AgMg$_2$GaS$_4$ [I$\bar{4}$2m], free holes | r²SCAN + spin-orbit coupling | Seebeck coefficient at 300 K (doping 1e+18 per cm³) 725 μV/K | Seebeck coefficient at 300 K (doping 1e+19 per cm³) 527 μV/K | Seebeck coefficient at 300 K (doping 1e+20 per cm³) 331 μV/K | Seebeck coefficient at 300 K (doping 1e+21 per cm³) 151 μV/K
K2Te3 [Pnma] | r²SCAN+rVV10 | volume 36.8 Å³ per atom [lab value: volume 38.32 Å³/atom (diffraction)]